compound; symmetry; case; theory; remark; result; experimental value
CaSn3Se4; Cmmm; -; r2SCAN+rVV10; "has imaginary modes; without LO-TO splitting"; top zone-centre optical mode 195 cm-1; -
Ba2LaSbO6; C2/m; at 300 K; r2SCAN; -; "κL along a in a single 100 nm grain 1.3 W/mK; phonon thermal conductivity in the b direction inside one 100 nm grain 1.4 W/mK; intragrain lattice thermal conductivity along c for a grain size of 100 nm 1.4 W/mK"; -
silicon channel with an a-Zn0.6La0.4O1.2 dielectric; -; -; r2SCAN with hybrid band edges; "a learned potential made the glass; this method failed its lab check"; "CBO (barrier for electrons) 0.856 eV; VBO (barrier for holes) 2.334 eV"; -
SnGe3Se4; Pm, monoclinic; -; r2SCAN+rVV10; -; "11 component of the elastic stiffness tensor in Voigt notation 36.7 GPa; 12 component of the elastic stiffness tensor in Voigt notation 34.0 GPa; 13 component of the elastic stiffness tensor in Voigt notation 11.1 GPa; 22 component of the elastic stiffness tensor in Voigt notation 86.3 GPa; 23 component of the elastic stiffness tensor in Voigt notation 11.1 GPa; 33 component of the elastic stiffness tensor in Voigt notation 50.4 GPa"; -
Pt5Ni2B4; C2/m, monoclinic; -; r2SCAN; -; "shortest Ni–B bond length 2.05 Å; shortest Pt–B bond length 2.13 Å"; -
niobium tetratelluride; P4/mcc, tetragonal; -; HSE06 with spin–orbit coupling; -; "Seebeck coefficient along a at zero doping and T = 300 K -18 uV/K; Seebeck coefficient along a at zero doping and T = 600 K -32 uV/K; Seebeck coefficient along a at zero doping and T = 900 K -42 uV/K; intrinsic Seebeck coefficient along the c axis at 300 K 1 uV/K; intrinsic Seebeck coefficient along the c axis at 600 K 2 uV/K; intrinsic Seebeck coefficient along the c axis at 900 K 4 uV/K"; -
Ga4CaO7; C2/c, monoclinic; neutral vacancy on the calcium sublattice (V_Ca), at the Ca-rich extreme; r2SCAN; -; "E_f (unrelaxed) 12.08 eV; change in net magnetisation 2 μ_B"; -
MnYSi; P4/nmm, tetragonal; -; r2SCAN; -; "11 component of the elastic stiffness tensor in Voigt notation 165 GPa; 12 component of the elastic stiffness tensor in Voigt notation 38.8 GPa; 13 component of the elastic stiffness tensor in Voigt notation 51.7 GPa; 33 component of the elastic stiffness tensor in Voigt notation 160 GPa; 44 component of the elastic stiffness tensor in Voigt notation 68.4 GPa"; -
Sr2Nb2O7; C2/m; -; r2SCAN; -; "hole eff. mass (35° from ab-plane normal) 1.5 m0; mh at 35° to [100] 3.8 m0; m*h,b 4.2 m0"; -
Co3YB2; P6/mmm, hexagonal; -; HSE06; -; DOS near EF (about ±0.2 eV) 0.302 states/eV per atom; -
CdPb3S4; R-3m, rhombohedral; -; BEEF-vdW; -; cell volume per atom 26 Å³/atom; -
Ga2BaTe4; Cccm, orthorhombic; -; r2SCAN+rVV10; -; "theoretical min. direct gap 0.89 eV; theoretical band gap with SOC 0.58 eV"; -
Ba2ScReO6; Fm-3m; -; r2SCAN; -; "largest site-resolved magnetic moment 0.84 μ_B; μ0M 0.00 T; unsigned degree of spin polarisation at EF 0.00 %; energy of the lowest non-ferromagnetic order relative to the ferromagnetic state -15 meV per magnetic atom"; ordered moment = 0.52 μB (powder, for Re, 6 K, elastic neutron scattering)
AuIrSe2; R-3m; holes; HSE06 with spin–orbit coupling; -; "900 K Seebeck coefficient when doped to 1e+18 carriers per cubic centimeter 705 uV/K; 900 K Seebeck coefficient when doped to 1e+19 carriers per cubic centimeter 515 uV/K; 900 K Seebeck coefficient when doped to 1e+20 carriers per cubic centimeter 317 uV/K; 900 K Seebeck coefficient when doped to 1e+21 carriers per cubic centimeter 127 uV/K"; -
InNi3N; Pm-3m, cubic; (110)-oriented surface, top layer a half layer of Ni, then NiInN; r2SCAN; -; displacement of surface nickel atoms away from the middle of the slab -0.36 Å; -
UCoC; P42/mmc; -; r2SCAN; -; "crystal density 11.26 g/cm^3; E_hull (compound itself excluded from the hull) 124 meV atom⁻¹; cohesive energy Ec 6.02 eV atom⁻¹; total density of states (TDOS) at EF 0.82 per eV per atom"; -
ZrZnGa; Pnma; -; r2SCAN; -; average imaginary part of the interband relative permittivity (800–2500 nm) 24; -
BiAg5O5; C2/m, monoclinic; -; r2SCAN; -; "shortest Bi–O bond length 2.10 Å; shortest Ag–O bond length 2.15 Å"; -
GdNaCl4; P-1, triclinic; calculated at 300 K; r2SCAN+rVV10; -; "lattice thermal conductivity along the a axis 0.79 W/mK; LTC along the b-axis 0.90 W/mK; c-axis phonon thermal conductivity kph 0.72 W/mK"; -
C15 CaAl2; Fd-3m; (100) surface, ending in half a plane of Al over Ca; r2SCAN; -; electron work function 3.3 eV; -
AlPtMg2; P63/mmc, hexagonal; -; SevenNet-0 (machine-learned potential); -; "second-order elastic constant C44 34.40 GPa; Poisson's ratio (Voigt–Reuss–Hill average) 0.342; longitudinal acoustic velocity (polycrystalline average) 4.754 km s⁻¹; transverse wave speed cT in a polycrystalline solid 2.332 km s⁻¹; elastic Debye temperature θD 298.1 K"; -
Li3BO3; P21/c; Zn on Li's site, site 4e at 0.22 0.02 0.89; r2SCAN with HSE06 band edges; -; "E(−/+) - E_VBM 5.29 eV; E_CBM - E(−/+) 1.98 eV; E(3−/−) - E_VBM 6.79 eV; E_CBM - E(3−/−) 0.48 eV"; -
YKFr2Cl6; Fm-3m, cubic; -; r2SCAN+rVV10 shifted to the HSE06 gap; -; "static index of refraction (electronic only) 1.66; electronic dielectric constant 2.76; n at 589 nm 1.68; constringence 44; direct absorption onset at α = 1 μm⁻¹ 6.59 eV; theoretical onset energy in excess of the band gap Eg 0.19 eV"; -
AgCu2TeSe; P21/m; -; r2SCAN; -; "11 component of the elastic stiffness tensor in Voigt notation 57.9 GPa; 12 component of the elastic stiffness tensor in Voigt notation 33.5 GPa; 13 component of the elastic stiffness tensor in Voigt notation 29.1 GPa; 22 component of the elastic stiffness tensor in Voigt notation 71.8 GPa; 23 component of the elastic stiffness tensor in Voigt notation 25.7 GPa; 33 component of the elastic stiffness tensor in Voigt notation 74.6 GPa"; -